r²SCAN run on La3Tl in Pm-3m finished: formation energy = -0.32 eV/atom
r²SCAN run on T2-V5SiB2 finished: interband ε2 (0.5 eV) = 49, interband ε2 (0.75 eV) = 57, interband ε2 (1 eV) = 39, interband ε2 (1.25 eV) = 33, interband ε2 (1.5 eV) = 29, interband ε2 (2 eV) = 23
r2SCAN shifted to the HSE06 gap run on Zn2P4O12·8H2O in P-1, No. 2 finished: refractive index at long wavelengths = 1.52, electronic permittivity = 2.31, refractive index at 589 nm = 1.53, birefringence at long wavelengths = 0.029, birefringence at 589 nm = 0.030, Abbe number = 85
r2SCAN + SOC run on BiKP2S6 in P21, No. 4, electrons as charge carriers finished: Seebeck coefficient at 300 K (doping 1e+18 per cm³) = -653 μV/K, Seebeck coefficient at 300 K (doping 1e+19 per cm³) = -455 μV/K, Seebeck coefficient at 300 K (doping 1e+20 per cm³) = -257 μV/K, Seebeck coefficient at 300 K (doping 1e+21 per cm³) = -66 μV/K
r²SCAN run on ScMgIn2 in Cmcm finished: volume = 22.0 Å³/atom
HSE run on SnTiO3 in P21/m, No. 11, Ti on the Sn site finished: transition level above valence band (-2/-3) = 2.77 eV, transition level below conduction band (-2/-3) = 0.31 eV
GGA-PBEsol run on AlTi3C in Pm-3m, No. 221, +2.4% biaxial (001) strain at constant perpendicular cell length finished: lowest optical phonon at the zone centre (negative if imaginary) = 210.7 cm⁻¹
r²SCAN run on PdAcKO3 in C2/m, No. 12 finished: electrons per atom (filled shells, K 3p) = 5.9, band centre from the valence band top (filled shells, K 3p) = -13.27 eV, electrons per atom (filled shells, Pd 4d) = 8.5, band centre from the valence band top (filled shells, Pd 4d) = -2.52 eV, electrons per atom (filled shells, Ac 6d) = 1.1, band centre from the valence band top (filled shells, Ac 6d) = -3.09 eV
r2SCAN+rVV10 run on Sc(HCO2)3 in R-3c finished: electron effective mass = 1.60 m_e
PET-OMat-S+D3(BJ) (machine-learned potential) run on ordered Cu2Hf0.5Zr0.5Se3 in Pm, No. 6 finished: bulk modulus = 42 GPa
HSE run on NaSrTlSn in F-43m finished: theoretical band gap = 0.36 eV
r2SCAN with HSE06's shift run on amorphous Sb41Te30S29 (remark: a learned potential made the glass) finished: refractive index at 1550 nm = 3.942
r2SCAN+rVV10 run on C8H8O3 in P-1 finished: volume = 8.8 Å³/atom [experimental value: volume = 9.77 Å³/atom (296 K, diffraction)]
r²SCAN run on GaIn2Sc in P4/mmm, No. 123 finished: mean Bader charge (Sc) = 1.39 e, mean Bader charge (In) = -0.39 e, mean Bader charge (Ga) = -0.62 e
GGA-PBEsol run on MoTa6TiP8(111) surface in Cmm2, No. 35 finished: surface energy = 2.48 J/m2
r²SCAN run on NaCaAlH6 in F-43m finished: mean Bader charge (Na) = 0.87 e, mean Bader charge (Ca) = 1.52 e, mean Bader charge (Al) = 2.36 e, mean Bader charge (H) = -0.79 e
r²SCAN run on TiYGe in P4/nmm, No. 129 finished: magnetisation = 0.087 T, spin polarisation at Fermi level = -35 %
r²SCAN run on NiBaGe3 in I4mm, No. 107 finished: resistivity times mean free path along worst axis = 22.7 ×10⁻¹⁶ Ω m²
GW (G0W0@r2SCAN) run on rutile ZnF2 in P42/mnm finished: theoretical least direct gap = 7.99 eV, quasiparticle weight at valence top = 0.81, quasiparticle weight at conduction bottom = 0.88, theoretical band gap with spin-orbit coupling = 7.98 eV, theoretical least direct gap with spin-orbit coupling = 7.98 eV [experimental value: band gap = 7.0 eV]
HSE06 + SOC run on Sr2PbO4-type SnCd2O4, electrons as charge carriers finished: Seebeck coefficient at 300 K (doping 1e+18 per cm³) = -291 μV/K, Seebeck coefficient at 300 K (doping 1e+19 per cm³) = -118 μV/K, Seebeck coefficient at 300 K (doping 1e+20 per cm³) = -30 μV/K
r2SCAN+rVV10 run on Al3AsSe3 in Cm, No. 8, absolute temperature 600 K finished: frequency below which heat is carried in 100 nm grains (50%) = 68 cm-1, frequency below which heat is carried in 100 nm grains (90%) = 127 cm-1
PET-OMAD-S (machine-learned potential) run on Rh4ZrY3 in P4/mmm, No. 123 finished: bulk modulus = 121 GPa
SCAN run on NaCuMnTe2 in P3m1 (remark: doubtful) finished: electron effective mass = 2.06 m_e
HSE run on TiCaF6 in Fm-3m, No. 225 finished: theoretical band gap = 7.13 eV